First-principles data

According to HSE06+D3, Hg3(BF4)2S2 (R-3m) has an atomic volume of 18.8 Å³/atom.

According to r2SCAN+rVV10, tetragonal AgI4In (I-4, no. 82) has an atomic volume of 40.0 Å³/atom.

At the r²SCAN level, Co2Pd6Ni (Fmmm) (-1.5% biaxial strain in the (001) plane) shows an atomic volume of 13.7 Å³/atom.

At the PET-OMat-S (machine-learned potential) level, orthorhombic Cd2SSe2Zn (Cmc2_1, no. 36) (uniaxially strained by -2.4% along [100]) shows an atomic volume of 26.1 Å³/atom.

According to r²SCAN, NiCu2Sn4 (C2/m) (+1% uniaxial strain along [001]) has an atomic volume of 19.0 Å³/atom.

According to r²SCAN, orthorhombic Ba2F2O (Ibam, no. 72) has an atomic volume of 23.6 Å³/atom.

In the lab, Mn2P (P-62m) shows a volume of 12.26 Å³/atom (diffraction). At the PBEsol level, Mn2P (P4/nmm) (remark: not the ground state) shows an atomic volume of 11.4 Å³/atom.

According to HSE06, Ga2Si2O7 (P-1) has an atomic volume of 11.1 Å³/atom.